Calculated properties

Q: What does r²SCAN give for TiAl3-type Pt₃V?
A: The bulk elastic modulus is 256 GPa.

Task: estimate the r2SCAN+rVV10 result for C₄H₅DyN₂O₇S (P2₁/c, No. 14).
Answer: bulk elastic modulus 43 GPa

Task: estimate the r²SCAN result for BaTiO3 (P63/mmc).
Answer: bulk elastic modulus 133 GPa
When BaTiO3 (tetragonal, P4mm) is measured, the bulk modulus is 162.8 GPa (single crystal, 298 K, Reuss value from single-crystal elastic constants).

Task: estimate the r2SCAN+rVV10 result for C₆H₆ClN₅ (P2₁, No. 4).
Answer: bulk elastic modulus 18 GPa

Task: estimate the r2SCAN+rVV10 result for half-Heusler PdMgSb.
Answer: bulk elastic modulus 94 GPa

Q: What does r²SCAN give for LaNiO₄ (P-1, No. 2)?
A: The bulk elastic modulus is 105 GPa.

Task: estimate the GGA-PBEsol result for PtBaTe (P-6m2, No. 187).
Answer: bulk elastic modulus 65 GPa

Q: What does GGA-PBEsol give for Ta3In (P4/mmm)?
A: The bulk elastic modulus is 170 GPa.

Task: estimate the r²SCAN result for nickel arsenic sulfide (NiAsS) (Pmn2₁, No. 31).
Answer: bulk elastic modulus 104 GPa

Q: What does r²SCAN give for Zn₄O₉As₂ (P2₁/c, No. 14)?
A: The bulk elastic modulus is 107 GPa.

Task: estimate the r2SCAN+rVV10 result for Bi₂SrLi₂ (P4/nmm, No. 129).
Answer: bulk elastic modulus 34 GPa

Task: estimate the PET-OMat-S (machine-learned potential) result for In₈Rh₄Ru₂SrBa (P2/m, No. 10).
Answer: bulk elastic modulus 66 GPa

Task: estimate the r²SCAN result for BiAu₂Er₅ (I4/mcm, No. 140).
Answer: bulk elastic modulus 70 GPa

Task: estimate the GGA-PBEsol result for NbCu2 (Fd-3m).
Answer: bulk elastic modulus 182 GPa

Q: What does r²SCAN give for barium tungstate (BaWO₄) (I4₁/amd, No. 141)?
A: The bulk elastic modulus is 58 GPa.
Experiment gives BaWO4 (I41/a) a bulk modulus of 57 GPa.

Task: estimate the GGA-PBEsol result for VW₃CN (Imm2, No. 44).
Answer: bulk elastic modulus 325 GPa

Q: What does r²SCAN give for Hf2ZrTaCo8 (R3m)?
A: The bulk elastic modulus is 191 GPa.

Task: estimate the LAK result for ferroselite (iron diselenide).
Answer: bulk elastic modulus 58 GPa
Experiment gives FeSe2 (Pnnm) a bulk modulus of 121.6 GPa (marcasite type (ferroselite), single crystal, 298 K, second-order Birch-Murnaghan fit to 46 GPa, X-ray diffraction under pressure).

Q: What does r²SCAN give for TaPtCu4 (F-43m)?
A: The bulk elastic modulus is 220 GPa.

Q: What does r²SCAN give for ZrO2 (Pca21)?
A: The bulk elastic modulus is 205 GPa.
When ZrO2 (ZrO2 type, 7-coordinated, P21/c) is measured, the bulk modulus is 210 GPa.

Q: What does rVV10 give for titanium tin carbide MAX phase (P6₃/mmc, No. 194)?
A: The bulk elastic modulus is 132 GPa.
As measured, it has a bulk modulus of 152 GPa (211 MAX phase, hexagonal, powder, 300 K, high-pressure synchrotron XRD in DAC).

Q: What does r2SCAN+rVV10 give for C8H4K2O4 (P21/c)?
A: The bulk elastic modulus is 26 GPa.

Task: estimate the r²SCAN result for Sc2Ti3Ge4 (P21/c).
Answer: bulk elastic modulus 114 GPa

Task: estimate the r²SCAN result for Co4Ga3Sn (R-3m).
Answer: bulk elastic modulus 165 GPa